Simulation summary

## Cs4AuCuAs2 in C2/m
r2SCAN+D3(BJ)-ATM results
softest optical mode frequency at q = 0 (negative if unstable): 36.59 1/cm

## SnSe in Fmm2, at 1 gigapascals
rVV10 results
softest optical mode frequency at q = 0 (negative if unstable): 25.21 1/cm

## Al3InPAsSb2 in Amm2, on the lattice of Al3GaPAsSb2
PET-OMAD-S (machine-learned potential) results
softest optical mode frequency at q = 0 (negative if unstable): 40.56 1/cm

## IrAsTe in Pmn21
DFT (PBEsol) results
softest optical mode frequency at q = 0 (negative if unstable): 95.56 1/cm

## AlInGa2N2As2 in Pm
PET-OMat-S (machine-learned potential) results
softest optical mode frequency at q = 0 (negative if unstable): 76.68 1/cm

## Li2BaCaBi2 in P-3m1
DFT (PBEsol) results
softest optical mode frequency at q = 0 (negative if unstable): 61.38 1/cm
mean κ_lat (T = 300 K): 2.227 W/m-K
basal-plane (⊥ c) lattice thermal conductivity at room temperature: 2.490 W/m-K
lattice thermal conductivity parallel to c (300 K): 1.701 W/m-K
κ_l,avg (300 K, no isotope scattering): 2.240 W/m-K

## YLu2F3Br6 in C2/m, uniaxial [001] strain of -1%
rVV10 results
softest optical mode frequency at q = 0 (negative if unstable): 40.82 1/cm

## AuBiS2 in R-3m, +1.5% (0001) biaxial strain
r2SCAN meta-GGA results
softest optical mode frequency at q = 0 (negative if unstable): 38.58 1/cm
relative permittivity ε_r (electronic contribution, averaged over directions): 8.625
static refractive index n(0) averaged over directions: 2.937

## ZrInSb2 in Amm2
DFT (PBEsol) results
softest optical mode frequency at q = 0 (negative if unstable): 62.70 1/cm
λ_e-ph: 0.385
electronic mean free path ℓ at room temperature: 11.46 nm

## RhNi3 in I4/mmm
DFT (PBEsol) results
softest optical mode frequency at q = 0 (negative if unstable): 188.3 1/cm

## r-BN in R3m, +2% biaxial strain in the (0001) plane, other dimensions held
r2SCAN+rVV10 results
softest optical mode frequency at q = 0 (negative if unstable): 767.0 1/cm

## LiGaS2 in I-42d, keeping the LiInS2 lattice
r2SCAN meta-GGA results
softest optical mode frequency at q = 0 (negative if unstable): 125.2 1/cm
relative permittivity ε_r (electronic contribution, averaged over directions): 4.505
static refractive index n(0) averaged over directions: 2.123
signed birefringence (n_ε − n_ω): 0.129

## TeO2 in C2
DFT (PBEsol) results
remark: doubtful: it relaxed to a cell whose proportions differ from the given one's by over 8%
softest optical mode frequency at q = 0 (negative if unstable): 103.2 1/cm
relative permittivity ε_r (electronic contribution, averaged over directions): 5.375
static refractive index n(0) averaged over directions: 2.318
experiment: TeO2 (alpha, tetragonal paratellurite, P41212): electronic permittivity = 5.38 (single crystal, along c, 300 K, FT-IR reflectance); TeO2 (tetragonal, P41212): refractive index = 2.3 (single crystal, at 630 nm)

## AuCoS2 in P63/mmc
HSE06 hybrid DFT results
softest optical mode frequency at q = 0 (negative if unstable): 43.72 1/cm

## Mg3ZnAg2 in P4/mmm
HSE06 hybrid DFT results
softest optical mode frequency at q = 0 (negative if unstable): 76.12 1/cm

## Hf4RhIn in P4/mmm, +2.4% (001) biaxial strain
PET-OMAD-S (machine-learned potential) results
softest optical mode frequency at q = 0 (negative if unstable): 56.83 1/cm

## VNi2Zn in P4/mmm
PET-OMat-S (machine-learned potential) results
softest optical mode frequency at q = 0 (negative if unstable): 145.4 1/cm

## Zr2CoSi2 in C2/m, -2% uniaxial strain along [100]
r2SCAN meta-GGA results
softest optical mode frequency at q = 0 (negative if unstable): 121.3 1/cm

## Sc3TaO in Pm-3m
DFT (PBEsol) results
softest optical mode frequency at q = 0 (negative if unstable): 118.3 1/cm
λ_e-ph: 0.678
electronic mean free path ℓ at room temperature: 2.105 nm

## Rb2Li2CaZnSe4 in C222, +1.12% shear strain between [010] and [001]
r2SCAN meta-GGA results
softest optical mode frequency at q = 0 (negative if unstable): 45.06 1/cm
relative permittivity ε_r (electronic contribution, averaged over directions): 4.022
static refractive index n(0) averaged over directions: 2.006

## KSeO2F in P21/m, +1.6% strain along [100], no Poisson relaxation
r2SCAN meta-GGA results
softest optical mode frequency at q = 0 (negative if unstable): 47.48 1/cm

## MgTlBiCl6 in P312
PET-OMat-S (machine-learned potential) results
softest optical mode frequency at q = 0 (negative if unstable): 31.34 1/cm

## MgCd4Se5 in R3m, -2.4% (0001) biaxial strain
PET-OMAD-S (machine-learned potential) results
softest optical mode frequency at q = 0 (negative if unstable): 20.87 1/cm

## In5AlSb3As3 in P3m1
r2SCAN meta-GGA results
softest optical mode frequency at q = 0 (negative if unstable): 25.32 1/cm
mean κ_lat (T = 300 K): 8.955 W/m-K
basal-plane (⊥ c) lattice thermal conductivity at room temperature: 10.19 W/m-K
κ_l,avg (300 K, no isotope scattering): 8.979 W/m-K

## MoRuHg in I4mm, keeping the MoRuAu lattice
HSE12s results
softest optical mode frequency at q = 0 (negative if unstable): 151.6 1/cm

## Cd4Zn3S6Se in R3m, -1% (0001) biaxial strain
DFT (PBEsol) results
softest optical mode frequency at q = 0 (negative if unstable): 24.20 1/cm

## Zr2InAl in P4/mmm
HISS results
softest optical mode frequency at q = 0 (negative if unstable): 105.2 1/cm

## K2InBiCl6 in R3
DFT (PBEsol) results
softest optical mode frequency at q = 0 (negative if unstable): 51.51 1/cm
relative permittivity ε_r (electronic contribution, averaged over directions): 3.834
static refractive index n(0) averaged over directions: 1.958

## MgFeO2 in I41/amd
MACE-MPA-0 (machine-learned potential) results
remark: doubtful: it relaxed to a cell whose proportions differ from the given one's by over 8%
softest optical mode frequency at q = 0 (negative if unstable): 135.4 1/cm

## Cd2Zn3SSe4 in R3m
MACE-MPA-0 (machine-learned potential) results
softest optical mode frequency at q = 0 (negative if unstable): 27.55 1/cm